First-principles data

[r2SCAN] Rh4CuAl3 (space group R-3m, no. 166): main component Vzz of the EFG tensor at Cu = -0.45 ×10²¹ V/m², Cu quadrupolar asymmetry parameter ηQ = 0.00, Cu quadrupolar coupling constant CQ (absolute value) = 2.38 MHz, highest-frequency Cu NQR line = 1.19 MHz
[r2SCAN] K2FeS2F (space group P-3m1, no. 164): main component Vzz of the EFG tensor at Fe = 0.66 ×10²¹ V/m², Fe quadrupolar asymmetry parameter ηQ = 0.58, main component Vzz of the EFG tensor at F = 0.087 ×10²¹ V/m², F quadrupolar asymmetry parameter ηQ = 0.77
[r²SCAN+rVV10] AgMg2AlTe4 (space group I-42m, no. 121): D_calc = 4.53 g/cc, decomposition energy ΔEd (compound minus competing phases) = 6 meV/atom, E_coh = 3.28 eV/atom
[r2SCAN] FeCo5Ga2 (space group P4/mmm, no. 123): D_calc = 8.84 g/cc, decomposition energy ΔEd (compound minus competing phases) = -3 meV/atom, E_coh = 4.42 eV/atom, N(EF) = 0.28 per eV per atom
[PET-OMAD-S (machine-learned potential)] HfTi3C2N2 (space group I4/mmm, no. 139): softest optical mode frequency at q = 0 (negative if unstable) = 217.3 cm-1
[r²SCAN+U] Ti2TcO6 (space group P21/c, no. 14): compression modulus = 233 GPa
[SCAN+rVV10] PbH4 (space group I-43m, no. 217) (remark: doubtful): hole effective mass mh* harmonically averaged over directions = 0.771 mₑ
[r²SCAN+rVV10 with HSE06 band edges] HfN (100)/BaS (100) (remark: this method failed a lab check: a barrier's change between two metals on one substrate): electron barrier height = 0.0336 eV, hole barrier height = 3.03 eV
[r2SCAN] Ba3MgO (space group Pm-3m, no. 221), biaxially strained by +2% in the (001) plane: softest optical mode frequency at q = 0 (negative if unstable) = -47.64 cm-1
[r2SCAN] Sc4FeGa12 (space group Im-3m, no. 229): mean atoms-in-molecules (AIM) basin volume for Sc = 11.6 Å3, mean atoms-in-molecules (AIM) basin volume for Fe = 14.0 Å3, mean atoms-in-molecules (AIM) basin volume for Ga = 18.6 Å3
[r²SCAN+rVV10] C8H10BrNO (space group P-1): average self-force constant of C = 797 N/m, average self-force constant of H = 228 N/m, average self-force constant of O = 452 N/m, average self-force constant of N = 914 N/m, average self-force constant of Br = 35 N/m
[r²SCAN+rVV10] YZnInTe3 (space group Cmcm, no. 63): dE_g/dP = -148 meV/GPa, calculated ∂Eg/∂(ln V) = 3.98 eV, calculated aV (lowest direct gap) = 2.81 eV, bulk modulus of elasticity = 26.9 GPa
[BLYP] indium mononitride (InN): volume per atom = 16.7 A^3/atom; vs experiment: volume 15.39 Å³/atom (diffraction)
[r²SCAN+rVV10] Ag2Pt3TiSe6(0001) surface (space group P-3m1, no. 164): surface energy = 0.54 J/m^2
[r²SCAN+rVV10] Y6ZnSe4 (space group Cmcm, no. 63): resistivity × MFP, worst axis = 33.9 ×10⁻¹⁶ Ω m²
[r²SCANh] RaCa7W7MoO32 (space group P1, no. 1): volume per atom = 13.5 A^3/atom